AuGaS2 (space group R-3m) by PET-OMAD-S (machine-learned potential) => wavenumber of the lowest-lying optical phonon at the Brillouin zone centre (negative if imaginary) 64.62 cm-1
In1 Te3 Y1 (space group Ama2) by r2SCAN+rVV10 => energy of exfoliation 10.5 meV Å⁻², E_exfoliation 34 meV/atom, exfoliation energy relative to a lower-energy bulk stacking 14.8 meV Å⁻²
Fe3 Ni4 V1 (space group I4/mmm) by DFT-r2SCAN => μ_0M_s 1.16 T, degree of spin polarisation at the Fermi energy -30 %
B4 Dy1 Rh4 (space group P4₂/nmc) by DFT-r2SCAN => unscreened Drude plasma frequency ħω_p 3.72 eV, minimum principal-axis bare plasma energy ħω_p,min 3.14 eV, −ε1/ε2 at 633 nm 0.02, opaque-surface solar absorptance α_sol 43 %, luminous transmittance T_lum for a 10 nm thin film 24 %, mean interband ε″ (800–2500 nm) 32
Cr1 Mn2 O6 Ta1 (space group R3), at 600 K by r2SCAN+U => phonon frequency below which 50% of the heat is carried for a grain size of 100 nm 69 cm-1, phonon frequency below which 90% of the heat is carried for a grain size of 100 nm 239 cm-1
LaY2PuS4 (space group P2/m) by DFT-r2SCAN => La 5d PDOS per atom integrated over occupied states 2.2, La 4f PDOS per atom integrated over occupied states 0.2, barycentre of the filled part of the La 4f band referenced to the Fermi energy -2.56 eV, Y 4d PDOS per atom integrated over occupied states 2.0, Pu 6d PDOS per atom integrated over occupied states 2.1, Pu 5f PDOS per atom integrated over occupied states 5.6
Ga1 O1 Sr3 (space group Pm-3m) by DFT-PBEsol => incompressibility 43 GPa
Zr4RhCu3 (space group R-3m), neutral Cu vacancy (next to 6 Cu and 8 Zr), 32-atom cell, from the pure elements by DFT-HSE06 (remark: doubtful: it includes the strain energy of another functional's geometry) => defect formation enthalpy ΔHf 1.32 eV
As2 Se3 (space group P2₁/m) by r2SCAN+rVV10 => incompressibility 29 GPa [experiment: As2 Se3 (amorphous): bulk modulus = 14 GPa (adiabatic)]
La3Ir2PdSn3 (space group P-62m) by DFT-r2SCAN => mean interband ε″ (800–2500 nm) 27
F6 Pb1 Pd1 (space group R-3) by GW (G0W0@HSE06) => calculated E_gap 5.29 eV
Li1 S1 Te2 (space group Cm) by PET-MAD-S 1.6 (machine-learned potential) => average volume per atom 26.7 Å3/atom
ZrAuZn (space group P-62m) by DFT-r2SCAN => unscreened Drude plasma frequency ħω_p 2.74 eV, minimum principal-axis bare plasma energy ħω_p,min 0.86 eV, lowest plasmon excitation energy 13.25 eV, opaque-surface solar absorptance α_sol 44 %, luminous transmittance T_lum for a 10 nm thin film 19 %, spectral width of the indefinite-permittivity range 0.16 eV
In2 Se2 Te1 (space group I4₁md), holes by r2SCAN + SOC => (S²σ/τ)_max at room temperature 4.1 ×10¹⁰ W/(m K² s), (S²σ/τ)_max at T = 600 K 8.3 ×10¹⁰ W/(m K² s), (S²σ/τ)_max at T = 900 K 11 ×10¹⁰ W/(m K² s)
Mg3 O4 Zn1 (space group Pmmm), -2% uniaxial strain along [010] by DFT-r2SCAN => energy relative to the unstrained structure 3.203 meV/atom, uniaxial normal stress (compression negative) -5.436 GPa
FrKS (space group P4/nmm) by DFT-HSE06 => calculated smallest valence-to-conduction band separation at the same k-point 2.95 eV, calculated E_gap with SO coupling 2.87 eV, calculated minimum direct band gap with spin-orbit coupling 2.87 eV
Ir4Al (space group I4/m), (001) surface, 9.6 Å film by DFT-HSE06 => vacuum work function 5.29 eV
1:2 ordered perovskite Ba₃MgNb₂O₉, nitrogen incorporated on the oxygen sublattice, site 3e at 0.5 0 0 by r2SCAN with HSE06 band edges => trap level Et − Ev (0/−1) 1.78 eV, trap depth Ec − Et (0/−1) 2.50 eV
Ca2 Ga4 Pd3 (space group Cmce) by DFT-r2SCAN => free-carrier plasma frequency 4.14 eV, square root of the mean-square Fermi velocity 5.23 ×10⁵ m/s, product of electrical resistivity ρ and carrier mean free path λ 16.3 ×10⁻¹⁶ Ω m², smallest principal plasma frequency 3.80 eV, max. plasma freq. 4.73 eV, ρ0λ along the best axis 13.7 ×10⁻¹⁶ Ω m²
Au3 Nb1 Te4 (space group P-43m), hydrogen interstitial by r2SCAN+rVV10 with HSE06 band edges => emission bandwidth at room temperature for electron capture by a center of charge +1 0.39 eV
PbFCl-type NdOCl by DFT-HSE06 (remark: 4f levels left out) => calculated smallest valence-to-conduction band separation at the same k-point 6.00 eV [experiment: NdOCl (P4/nmm): band gap = 4.57 eV (nanostructure)]
YSc2In2N5 (space group I4/mmm) by DFT-PBEsol => incompressibility 183 GPa
C2 Si1 Zr1 (space group P3m1), at 5 GPa by DFT-r2SCAN (remark: without LO-TO splitting) => highest Γ-point phonon frequency 809 cm-1
Hg2 Mg1 S1 Se2 (space group Cmc2₁) by r2SCAN+rVV10 => formation energy -0.65 eV/atom
In1 O3 Y1 (space group P6₃cm), (11-20) slab, terminated by O over 2 O, 3 In, 2 O, O and Y₆O₆ by DFT-r2SCAN => surface energy 1.04 J m-2
Ir1 Mo1 O6 Ru1 (space group P3m1) by SevenNet-l3i5 (machine-learned potential) => elastic stiffness coefficient c44 116.5 GPa, Poisson's ratio (Hill) 0.379, longitudinal sound velocity vl (polycrystalline) 6.728 km/s, polycrystalline transverse sound velocity 2.973 km/s, Debye temperature from elastic constants 464.2 K
Ga1 La4 Ni1 (space group C2/c) by DFT-r2SCAN => spectral width of the indefinite-permittivity range 0.00 eV, mean interband ε″ (800–2500 nm) 50
Au2 Cu2 In1 Sn1 (space group I4mm) by r2SCAN+rVV10 => formation energy -0.12 eV/atom
Cu2 Dy1 Ga2 (space group I4/mmm), on the lattice of DyCu2Si2 by BEEF-vdW => net magnetization 0.97 μ_B/atom
Nb2 V4 W5 (space group P-1) by DFT-r2SCAN => calculated E_gap 0.00 eV
LaMnO4 (space group I41/amd) by r2SCAN+U => mean vibrational wavenumber of the La sublattice 135 cm-1, mean vibrational wavenumber of the Mn sublattice 372 cm-1, mean vibrational wavenumber of the O sublattice 403 cm-1
rhombohedral perovskite LaNiO₃ by DFT-r2SCAN => highest magnetic moment on any atom 0.98 μ_B, μ_0M_s 0.21 T, absolute value of the spin polarization at EF 100 %, ferromagnetic stabilization energy relative to the lowest competing magnetic order 13 meV per magnetic atom